Bi4MnS7 [C2/m] by r2SCAN+rVV10 -> maximum spin moment within an atomic sphere 4.27 μ_B
Mn₂Rh₉Cu [P4/mmm] by DFT (r2SCAN) -> maximum spin moment within an atomic sphere 3.67 μ_B
Pu2TiF8 [C2/m] by r2SCAN+U -> maximum spin moment within an atomic sphere 4.49 μ_B
ScMn6GaSn5 [P-6m2] by DFT (r2SCAN) -> maximum spin moment within an atomic sphere 3.57 μ_B, energy of the lowest competing magnetic order relative to the lowest altermagnetic order -53 meV per magnetic atom
Fe₂P₂O₇·2H₂O [P2₁/c] by r2SCAN+U -> maximum spin moment within an atomic sphere 3.47 μ_B, energy of the lowest competing magnetic order relative to the lowest altermagnetic order -2.4 meV per magnetic atom
Co₂WGa [P4/mmm] by DFT (r2SCAN) -> maximum spin moment within an atomic sphere 1.25 μ_B
Ca7IrN6 [Ibam] by DFT (r2SCAN) -> maximum spin moment within an atomic sphere 0.81 μ_B
BaYFe₄O₇ [C2] by r2SCAN+U -> maximum spin moment within an atomic sphere 3.54 μ_B, energy of the lowest competing magnetic order relative to the lowest altermagnetic order -126 meV per magnetic atom
FeC2O4·2H2O [C2/c] by r2SCAN+U+rVV10 -> maximum spin moment within an atomic sphere 3.49 μ_B
pyrophanite (manganese titanate) [R3̄] by r2SCAN+U -> maximum spin moment within an atomic sphere 4.15 μ_B [observed: ordered moment 4.55 μB (powder, for Mn, 4.2 K, neutron diffraction)]
RbLiPaSe₃ [Cmcm] by r2SCAN+rVV10 -> maximum spin moment within an atomic sphere 0.99 μ_B, energy of the lowest competing magnetic order relative to the lowest altermagnetic order -1.9 meV per magnetic atom
Y₄MnZn [P1̄] by DFT (r2SCAN) -> maximum spin moment within an atomic sphere 3.78 μ_B
iron monoaluminide [Imma] by DFT (r2SCAN) -> maximum spin moment within an atomic sphere 2.38 μ_B [observed: FeAl (Pm-3m): ordered moment 0 μB (for Fe)]
Cs₂YNpS₄ [P2/m] by r2SCAN+rVV10 -> maximum spin moment within an atomic sphere 3.62 μ_B